Computed values

- MgHgZn2Se4 in I-42m: r2SCAN lattice thermal conductivity κa at 300 K from r2SCAN BTE calculations 2.86 W m⁻¹ K⁻¹, lattice thermal conductivity along the b axis at 300 K (BTE, r2SCAN) 2.86 W m⁻¹ K⁻¹, lattice contribution to the c-axis thermal conductivity at 300 K from Boltzmann transport theory at the r2SCAN level 2.34 W m⁻¹ K⁻¹, Λ50 at 300 K (phonon BTE, r2SCAN) 38.5 nm, average lattice thermal conductivity κL at 300 K without isotope scattering (Boltzmann transport equation, r2SCAN) 2.74 W m⁻¹ K⁻¹, relative weight of four-phonon processes in the scattering of heat-conducting phonons at 300 K (r2SCAN Boltzmann transport) 22.0 %
- Cd₂SnSiP₄ in I-4: r2SCAN lattice thermal conductivity κa at 300 K from r2SCAN BTE calculations 12.66 W m⁻¹ K⁻¹, lattice thermal conductivity along the b axis at 300 K (BTE, r2SCAN) 12.66 W m⁻¹ K⁻¹, lattice contribution to the c-axis thermal conductivity at 300 K from Boltzmann transport theory at the r2SCAN level 11.05 W m⁻¹ K⁻¹, Λ50 at 300 K (phonon BTE, r2SCAN) 418.9 nm, average lattice thermal conductivity κL at 300 K without isotope scattering (Boltzmann transport equation, r2SCAN) 12.47 W m⁻¹ K⁻¹, relative weight of four-phonon processes in the scattering of heat-conducting phonons at 300 K (r2SCAN Boltzmann transport) 11.1 %
- Ba₂Hf₇O₁₆ (barium hafnium oxide) in R-3: r2SCAN lattice thermal conductivity κa at 300 K from r2SCAN BTE calculations 3.93 W m⁻¹ K⁻¹, lattice thermal conductivity along the b axis at 300 K (BTE, r2SCAN) 3.93 W m⁻¹ K⁻¹, lattice contribution to the c-axis thermal conductivity at 300 K from Boltzmann transport theory at the r2SCAN level 6.15 W m⁻¹ K⁻¹, Λ50 at 300 K (phonon BTE, r2SCAN) 30.5 nm, average lattice thermal conductivity κL at 300 K without isotope scattering (Boltzmann transport equation, r2SCAN) 4.68 W m⁻¹ K⁻¹, relative weight of four-phonon processes in the scattering of heat-conducting phonons at 300 K (r2SCAN Boltzmann transport) 7.5 %
- BiTeBr in P3m1: r2SCAN+D4 lattice thermal conductivity κa at 300 K from r2SCAN BTE calculations 3.10 W m⁻¹ K⁻¹, lattice thermal conductivity along the b axis at 300 K (BTE, r2SCAN) 3.10 W m⁻¹ K⁻¹, lattice contribution to the c-axis thermal conductivity at 300 K from Boltzmann transport theory at the r2SCAN level 0.68 W m⁻¹ K⁻¹, relative weight of four-phonon processes in the scattering of heat-conducting phonons at 300 K (r2SCAN Boltzmann transport) 11.3 %, Λ50 at 300 K (phonon BTE, r2SCAN) 20.9 nm, average lattice thermal conductivity κL at 300 K without isotope scattering (Boltzmann transport equation, r2SCAN) 2.31 W m⁻¹ K⁻¹; vs expt.: thermal conductivity 1.3 W/(m K) (295 K, less the electrons' part, experimental lattice part)
- MgCdZn₂Te₄ (magnesium cadmium zinc telluride) in I-42m: r2SCAN lattice thermal conductivity κa at 300 K from r2SCAN BTE calculations 6.64 W m⁻¹ K⁻¹, lattice thermal conductivity along the b axis at 300 K (BTE, r2SCAN) 6.64 W m⁻¹ K⁻¹, lattice contribution to the c-axis thermal conductivity at 300 K from Boltzmann transport theory at the r2SCAN level 6.18 W m⁻¹ K⁻¹, Λ50 at 300 K (phonon BTE, r2SCAN) 171.9 nm, average lattice thermal conductivity κL at 300 K without isotope scattering (Boltzmann transport equation, r2SCAN) 6.64 W m⁻¹ K⁻¹, relative weight of four-phonon processes in the scattering of heat-conducting phonons at 300 K (r2SCAN Boltzmann transport) 17.9 %
- lutetia in Ia-3: r2SCAN lattice thermal conductivity κa at 300 K from r2SCAN BTE calculations 13.77 W m⁻¹ K⁻¹, lattice thermal conductivity along the b axis at 300 K (BTE, r2SCAN) 13.77 W m⁻¹ K⁻¹, lattice contribution to the c-axis thermal conductivity at 300 K from Boltzmann transport theory at the r2SCAN level 13.77 W m⁻¹ K⁻¹, Λ50 at 300 K (phonon BTE, r2SCAN) 159.2 nm, average lattice thermal conductivity κL at 300 K without isotope scattering (Boltzmann transport equation, r2SCAN) 13.82 W m⁻¹ K⁻¹, relative weight of four-phonon processes in the scattering of heat-conducting phonons at 300 K (r2SCAN Boltzmann transport) 3.0 %; vs expt.: thermal conductivity 12.5 W/(m K) (bixbyite, 298 K), thermal conductivity 12.5 W/(m K) (bixbyite, 303 K, undoped)
- Be₃Sn₂P₄Se in P1: r2SCAN lattice thermal conductivity κa at 300 K from r2SCAN BTE calculations 21.18 W m⁻¹ K⁻¹, lattice thermal conductivity along the b axis at 300 K (BTE, r2SCAN) 21.63 W m⁻¹ K⁻¹, lattice contribution to the c-axis thermal conductivity at 300 K from Boltzmann transport theory at the r2SCAN level 23.34 W m⁻¹ K⁻¹, Λ50 at 300 K (phonon BTE, r2SCAN) 399.0 nm, average lattice thermal conductivity κL at 300 K without isotope scattering (Boltzmann transport equation, r2SCAN) 24.31 W m⁻¹ K⁻¹, relative weight of four-phonon processes in the scattering of heat-conducting phonons at 300 K (r2SCAN Boltzmann transport) 4.2 %
- AgMg2GaS4 in I-42m: r2SCAN+rVV10 lattice thermal conductivity κa at 300 K from r2SCAN BTE calculations 3.63 W m⁻¹ K⁻¹, lattice thermal conductivity along the b axis at 300 K (BTE, r2SCAN) 3.63 W m⁻¹ K⁻¹, lattice contribution to the c-axis thermal conductivity at 300 K from Boltzmann transport theory at the r2SCAN level 2.96 W m⁻¹ K⁻¹, Λ50 at 300 K (phonon BTE, r2SCAN) 35.5 nm, average lattice thermal conductivity κL at 300 K without isotope scattering (Boltzmann transport equation, r2SCAN) 3.44 W m⁻¹ K⁻¹, relative weight of four-phonon processes in the scattering of heat-conducting phonons at 300 K (r2SCAN Boltzmann transport) 23.0 %